Laboratory data

When LiBi (α, P4/mmm, Z = 1) is measured, the cell volume is 48.38 Å³, or 24.19 Å³ per atom.

Researchers measured BaGe (Cmcm, 8 atoms per cell, diffraction) and found that its cell volume is 259.6 Å³, or 32.45 Å³ per atom.

When Fe2O3 (R-3c, hexagonal axes, Z = 6, powder, Powder XRD) is measured, the cell volume is 301.3 Å³, or 10.04 Å³ per atom.

When NbBO4 (zircon type, I41/amd, Z = 4) is measured, the cell volume is 211.5 Å³, or 8.81 Å³ per atom.

When Ba3WO5Cl2 (Cmcm, 44 atoms per cell) is measured, the cell volume is 919 Å³, or 20.89 Å³ per atom.

When Nd10Se19 (P42/n, 58 atoms per cell, diffraction) is measured, the cell volume is 1438 Å³, or 24.79 Å³ per atom.

Researchers measured C7H5KO5S (P-1, Z = 2, 293 K, diffraction) and found that its cell volume is 438.5 Å³, or 11.54 Å³ per atom.

Researchers measured Hg5Cl2O4 (Ibam, 44 atoms per cell, diffraction) and found that its cell volume is 813.5 Å³, or 18.49 Å³ per atom.

Researchers measured Gd3Zn11 (Immm, Z = 2, diffraction) and found that its cell volume is 510.9 Å³, or 18.25 Å³ per atom.

When LiH (NaCl type, Fm-3m, 8 atoms per cell) is measured, the cell volume is 68.2 Å³, or 8.52 Å³ per atom.

Researchers measured Cd2H9C6N12Cl (Pnma, 120 atoms per cell, 293 K, diffraction) and found that its cell volume is 1323 Å³, or 11.02 Å³ per atom.

Researchers measured Cu2Ag2O3 (I41/amd, Z = 4, diffraction) and found that its cell volume is 370.2 Å³, or 13.22 Å³ per atom.

When BH4NF4 (Pnma, Z = 4, 140 K, diffraction) is measured, the cell volume is 376.9 Å³, or 9.42 Å³ per atom.

When CuC5O2N5H3 (C2/c, Z = 8, 293 K, diffraction) is measured, the cell volume is 1490 Å³, or 11.64 Å³ per atom.

Researchers measured Nb5Ga13 (Cmmm, Z = 2, diffraction) and found that its cell volume is 575.7 Å³, or 15.99 Å³ per atom.

Researchers measured Rb2VAgS4 (Fddd, 64 atoms per cell, diffraction) and found that its cell volume is 1803 Å³, or 28.16 Å³ per atom.

Researchers measured Al5C3N (8H, P63mc, Z = 2) and found that its cell volume is 202 Å³, or 11.22 Å³ per atom.

Researchers measured V3Te4 (C2/m, Z = 2, diffraction) and found that its cell volume is 312.1 Å³, or 22.29 Å³ per atom.

Researchers measured Al2S3 (P61, 30 atoms per cell) and found that its cell volume is 626.5 Å³, or 20.88 Å³ per atom.

When SrTiO3 (perovskite, Pm-3m, 5 atoms per cell, 298 K) is measured, the cell volume is 59.55 Å³, or 11.91 Å³ per atom.

Researchers measured ReAg2Cl6 (R-3, hexagonal axes, 27 atoms per cell, 293 K, diffraction) and found that its cell volume is 626.1 Å³, or 23.19 Å³ per atom.

Researchers measured CsK2HoP2O8 (P-3m1, Z = 1, 293 K, diffraction) and found that its cell volume is 224.6 Å³, or 16.04 Å³ per atom.

When C7H8N2O4 (P-1, 42 atoms per cell, 294 K, diffraction) is measured, the cell volume is 419 Å³, or 9.98 Å³ per atom.

Researchers measured ZnGa2O4 (spinel, Fd-3m, Z = 8) and found that its cell volume is 575.9 Å³, or 10.28 Å³ per atom.

When Na3VS4 (tetragonal Na3[VS4], P-421c, Z = 8, 293 K, X-ray diffraction) is measured, the cell volume is 1449 Å³, or 22.65 Å³ per atom.

Researchers measured HoB12 (cubic dodecaboride, Fm-3m, Z = 4) and found that its cell volume is 420.5 Å³, or 8.09 Å³ per atom.

When DyCo2Ge2 (I4/mmm, Z = 2, powder X-ray diffraction) is measured, the cell volume is 158.9 Å³, or 15.89 Å³ per atom.

Researchers measured Zr3P3Pd4 (Pnma, Z = 4, 295 K, diffraction) and found that its cell volume is 625.6 Å³, or 15.64 Å³ per atom.

Researchers measured Tm2CdS4 (Fd-3m, 56 atoms per cell, experimental value from ICSD) and found that its cell volume is 1362 Å³, or 24.32 Å³ per atom.

Researchers measured PrH3 (cubic, Fm-3m, Z = 4, 298 K) and found that its cell volume is 165.1 Å³, or 10.32 Å³ per atom.

When PuPt2In7 (body-centred tetragonal, CePt2In7 type, I4/mmm, Z = 2, single crystal, 300 K, single-crystal X-ray diffraction) is measured, the cell volume is 443.7 Å³, or 22.19 Å³ per atom.

When Sm5Sb3H (P63/mcm, 18 atoms per cell, diffraction) is measured, the cell volume is 455.5 Å³, or 25.30 Å³ per atom.